First-principles data

* zinc-blende BN(110) on top of polar orthorhombic ZrO<sub>2</sub>(110): r2SCAN+rVV10 with HSE06 band edges valence band lineup (BN measured from ZrO<sub>2</sub>) 2.27 eV, conduction band lineup (BN measured from ZrO<sub>2</sub>) 2.57 eV
* CuMgHg<sub>2</sub>GaTe<sub>5</sub> (No. 20): r2SCAN+rVV10 modulus of elasticity in shear 17 GPa, E-modulus 45 GPa
* aluminum tantalum carbide (Al<sub>2</sub>TaC<sub>3</sub>) (No. 164): DFT-PBEsol unit cell dimension a 3.066 Å, unit cell dimension c 7.496 Å, mass density 7.371 g/cm^3, average nearest-neighbour interatomic distance 2.153 Å, shortest Al–X distance (X in the first shell) 2.134 Å, longest Al–X distance (X = first-shell neighbor) 2.195 Å
* CaRu(PO<sub>4</sub>)<sub>2</sub> (No. 12): DFT-r2SCAN paramagnetic Curie temperature θ<sub>p</sub> -56 K
* InP(110) on top of LiF(100): r2SCAN+rVV10 with HSE06 band edges valence band lineup (InP measured from LiF) 4.70 eV, conduction band lineup (InP measured from LiF) -5.77 eV
* Hf2SnSb3 (P-4m2): DFT-r2SCAN Im ε<sub>inter</sub> at ħω = 0.5 eV 36, Im ε<sub>inter</sub> at ħω = 0.75 eV 27, Im ε<sub>inter</sub> at ħω = 1 eV 23, Im ε<sub>inter</sub> at ħω = 1.25 eV 15, Im ε<sub>inter</sub> at ħω = 1.5 eV 16, Im ε<sub>inter</sub> at ħω = 2 eV 21
* Zn<sub>2</sub>Sn<sub>2</sub>AsP<sub>3</sub> (40-1) surface (No. 5): DFT-r2SCAN surface energy σ 0.85 J/m²
* indium tantalum sulfide (InTaS<sub>2</sub>) (No. 194): r2SCAN+rVV10 unscreened Drude plasma frequency ħω_p 3.18 eV, smallest principal value of unscreened ħω_p 2.59 eV, energy of the lowest plasmon mode 20.11 eV, absorptance averaged over the solar spectrum in the opaque limit 57 %, T<sub>lum</sub> (film thickness 10 nm) 45 %, energy width ΔE of the hyperbolic window 0.00 eV
* yttrium palladium indium silicide (Y<sub>3</sub>PdIn<sub>3</sub>Si<sub>2</sub>) (No. 189): DFT-r2SCAN yttrium 4d occupation number per atom 2.1, occupied Y 4d band centre relative to E<sub>F</sub> -2.59 eV, palladium 4d occupation number per atom 9.3, occupied Pd 4d band centre relative to E<sub>F</sub> -3.82 eV, indium 5s occupation number per atom 1.0, occupied In 5s band centre relative to E<sub>F</sub> -6.62 eV
* HoCoGe (Pnma): DFT-r2SCAN elastic stiffness C44 73.9 GPa, elastic stiffness C55 62.6 GPa, elastic stiffness C66 69.1 GPa
* ZrVS2Se2 (P-6m2): vdW-DF-cx net magnetic moment μ 0.15 Bohr magnetons per atom
* zinc tin sulfide (Zn<sub>2</sub>SnS<sub>4</sub>) (No. 82): DFT-r2SCAN heat of formation -0.73 eV per atom
* CaV2O6 (C2/m), holes: HSE06 + SOC (remark: The holes are so heavy that they may hop rather than move in bands, which the calculation assumes) (S²σ/τ)_max at T = 300 K 22 ×10¹⁰ W/(m K² s), (S²σ/τ)_max at T = 600 K 24 ×10¹⁰ W/(m K² s), (S²σ/τ)_max at T = 900 K 24 ×10¹⁰ W/(m K² s)
* SrGe<sub>2</sub>Te<sub>3</sub> (No. 71): DFT (LDA) (remark: doubtful) average electron effective mass 0.12 m0
* V6Mn5Fe (Immm): DFT-r2SCAN magnetisation μ<sub>0M</sub> 0.14 T, spin polarization at the Fermi level -1 %
* Mg2RuIr5B2 (P4/mbm): DFT-r2SCAN electric field gradient (EFG) V<sub>zz</sub> at magnesium nuclei 0.32 ×10²¹ V/m², η<sub>Q</sub>(Mg) 0.57, size of the Mg NMR quadrupolar coupling C<sub>Q</sub> 1.56 MHz, highest zero-field quadrupole resonance frequency of the Mg nuclei 0.442 MHz, electric field gradient (EFG) V<sub>zz</sub> at ruthenium nuclei 3.28 ×10²¹ V/m², η<sub>Q</sub>(Ru) 0.00
* LaRuPt (No. 227), chemically disordered alloy: DFT-r2SCAN heat of formation -0.68 eV per atom
* sodium tin phosphide (NaSnP) (No. 186): r2SCAN+D3(BJ) calculated band gap E<sub>g</sub> 0.83 eV [lab value: band gap = 0.95 eV (powder, diffuse reflectance)]
* radium ytterbium tin oxide (Ra<sub>2</sub>YbSnO<sub>6</sub>) (No. 225): DFT-HSE06 calculated band gap E<sub>g</sub> 0.00 eV
* strontium chromium germanide (Sr<sub>2</sub>Cr<sub>3</sub>Ge<sub>2</sub>) (No. 51): DFT-PBE net magnetic moment μ 0.00 Bohr magnetons per atom
* PtInSn (F-43m): r2SCAN+rVV10 modulus of elasticity in shear 34 GPa, E-modulus 93 GPa
* ScRu<sub>2</sub>Ga<sub>2</sub> intermetallic (No. 127): MACE-MPA-0 (machine-learned potential) (remark: without LO-TO splitting) top zone-centre optical mode 272 cm⁻¹
* Co2Rh2Pt (C2/m): DFT-r2SCAN Co 3d projected DOS at the Fermi level (states/eV per Co atom) 0.99, Rh 4d projected DOS at the Fermi level (states/eV per Rh atom) 0.89, Pt 5d projected DOS at the Fermi level (states/eV per Pt atom) 0.57
* Sc<sub>5</sub>Zr intermetallic (No. 38): DFT-r2SCAN electric field gradient (EFG) V<sub>zz</sub> at zirconium nuclei 4.84 ×10²¹ V/m², η<sub>Q</sub>(Zr) 0.91, size of the Zr NMR quadrupolar coupling C<sub>Q</sub> 20.6 MHz, highest zero-field quadrupole resonance frequency of the Zr nuclei 5.52 MHz